Simulation summary

Q: What does r2SCAN give for NaAgLiSb (No. 186)?
A: The unit cell dimension a is 4.808 Å, the unit-cell edge length c is 8.791 Å, the density is 4.899 g/cm^3, the avg. NN distance rNN is 2.864 Å, the minimum distance from Na to its nearest neighbors is 2.902 Å and the first-shell Na bond distance (max.) is 3.686 Å.

Q: What does vdW-DF-cx give for gamma'-MoC (P63/mmc)?
A: The unit cell dimension a is 2.994 Å and the unit-cell edge length c is 10.656 Å.
When it is measured, a = 2.932, c = 10.97 Å (γ', TiAs type, 298 K).

Q: What does r2SCAN give for Re_Pt in L12 TiPt3 (substitution level 1/24)?
A: The unit cell dimension a is 3.918 Å, the mean dopant-site bond length (CN = 12) is 2.741 Å and the volume change per atom is -0.254 %.

Q: What does rev-vdW-DF2 give for Na2ZnGe2S6 (No. 9)?
A: The unit cell dimension a is 7.254 Å, the cell length b is 12.392 Å, the unit-cell edge length c is 11.498 Å and the β angle is 99.94 degrees.

Q: What does r2SCAN give for WMoP2As2 (Cm)?
A: The unit cell dimension a is 11.50 Å, the cell length b is 3.215 Å, the unit-cell edge length c is 5.146 Å, the density is 8.580 g/cm^3, the avg. NN distance rNN is 2.354 Å and the cell angle beta (conventional cell) is 90.05 degrees.

Task: estimate the optB86b-vdW result for YNiAl2 (No. 63).
Answer: unit cell dimension a 4.034 Å, cell length b 10.222 Å and unit-cell edge length c 6.847 Å

Task: estimate the r2SCAN result for Mn4Fe3Ni5 (No. 8) (remark: not the ground state).
Answer: unit cell dimension a 8.284 Å, cell length b 3.636 Å and unit-cell edge length c 10.35 Å

Q: What does HSE06+D3 give for PtN2O2 (No. 166) (under biaxial strain of +1.5% in the (0001) plane)?
A: The unit cell dimension a is 3.168 Å, the density is 6.033 g/cm^3, the avg. NN distance rNN is 1.660 Å, the minimum distance from Pt to its nearest neighbors is 2.032 Å, the first-shell Pt bond distance (max.) is 2.032 Å and the perpendicular strain ε⊥ along the (0001) normal is -1.085 %.

Task: estimate the r2SCAN+D3(BJ) result for demicheleite-(Cl) (bismuth sulfochloride).
Answer: unit cell dimension a 7.808 Å, cell length b 3.989 Å and unit-cell edge length c 9.920 Å
When it is measured, a = 7.751, b = 3.995, c = 9.992 Å (diffraction, on the paper's own axes).

Q: What does r2SCAN give for Ag4SrAs2 (No. 166)?
A: The unit cell dimension a is 4.576 Å, the unit-cell edge length c is 24.30 Å, the density is 7.560 g/cm^3 and the avg. NN distance rNN is 2.766 Å.
When Ag4SrAs2 (R-3m) is measured, a = 4.556 Å (single crystal, single-crystal X-ray diffraction).

Q: What does r2SCAN give for YCu3Al2 (No. 191)?
A: The unit cell dimension a is 5.248 Å, the unit-cell edge length c is 3.951 Å, the density is 5.877 g/cm^3 and the avg. NN distance rNN is 2.580 Å.

Q: What does r2SCAN give for calcium magnesium nitride (No. 164)?
A: The unit cell dimension a is 3.530 Å and the unit-cell edge length c is 6.058 Å.
In the lab, it shows a = 3.54, c = 6.091 Å.

Q: What does HSE06 give for Na3MoO4Cl (P4/nmm)?
A: The unit cell dimension a is 7.509 Å and the unit-cell edge length c is 5.350 Å.
Experiment gives it a = 7.494, c = 5.341 Å (296 K, diffraction).

Task: estimate the PBEsol result for ErTiSi (P4/nmm) (+1.6% biaxial strain in the (110) plane).
Answer: unit cell dimension a 3.999 Å, unit-cell edge length c 7.648 Å, density 6.606 g/cm^3, avg. NN distance rNN 2.753 Å, minimum distance from Si to its nearest neighbors 2.674 Å and first-shell Si bond distance (max.) 3.280 Å
Experimentally, unstrained ErTiSi (P4/nmm) has a = 4.003 Å (powder X-ray diffraction).

Task: estimate the optB88-vdW result for orthorhombic perovskite sodium magnesium fluoride.
Answer: unit cell dimension a 5.524 Å, cell length b 7.685 Å and unit-cell edge length c 5.361 Å
As measured, it has a = 5.503 Å (291 K, X-ray powder diffraction, on the paper's own axes).

Q: What does r2SCAN give for Mn_Ni in NbNi2 (No. 227) (substitution level 1/16)?
A: The unit cell dimension a is 6.767 Å, the mean dopant-site bond length (CN = 6) is 2.374 Å and the volume change per atom is 1.524 %.

Task: estimate the r2SCAN result for Ti6O (No. 162) (+1.2% strain applied along the [0001] axis).
Answer: unit cell dimension a 5.090 Å, unit-cell edge length c 4.784 Å, density 4.691 g/cm^3, avg. NN distance rNN 2.093 Å, minimum distance from O to its nearest neighbors 2.093 Å and first-shell O bond distance (max.) 2.093 Å
Measurements on unstrained Ti6O (P-31m) find a = 5.13, c = 4.74 Å (diffraction).

Task: estimate the PBEsol result for MgZnO2 (No. 122) (at a (001) biaxial strain of +0.75%).
Answer: unit cell dimension a 4.576 Å and unit-cell edge length c 9.071 Å

Task: estimate the r2SCAN result for Sb substituting for Si in La4SiAs2Se (P2/m) (1 in 4).
Answer: unit cell dimension a 7.616 Å, cell length b 4.396 Å, unit-cell edge length c 7.611 Å, mean dopant-site bond length (CN = 6) 3.193 Å and volume change per atom 1.054 %

Task: estimate the r2SCAN result for HgN2 (No. 12).
Answer: unit cell dimension a 3.562 Å, cell length b 5.852 Å, unit-cell edge length c 7.602 Å, density 4.821 g/cm^3, avg. NN distance rNN 1.871 Å and cell angle beta (conventional cell) 96.41 degrees

Q: What does r2SCAN give for Cd4ZnS4Se (No. 160) (under biaxial strain of +1.2% in the (0001) plane)?
A: The unit cell dimension a is 4.172 Å, the unit-cell edge length c is 50.12 Å, the density is 4.762 g/cm^3, the avg. NN distance rNN is 2.500 Å, the minimum distance from Zn to its nearest neighbors is 2.332 Å and the first-shell Zn bond distance (max.) is 2.519 Å.

Q: What does r2SCAN give for Ga2Al4P3As3 (No. 156)?
A: The unit cell dimension a is 3.930 Å and the unit-cell edge length c is 19.41 Å.

Task: estimate the PBE0 result for HfAu3 (No. 59).
Answer: unit cell dimension a 4.855 Å, cell length b 6.040 Å and unit-cell edge length c 4.912 Å

Task: estimate the r2SCAN result for Mo_W in WAl5 (No. 15) (substitution level 1/6).
Answer: unit cell dimension a 8.482 Å, cell length b 4.896 Å, unit-cell edge length c 9.188 Å, mean dopant-site bond length (CN = 12) 2.771 Å and volume change per atom 0.023 %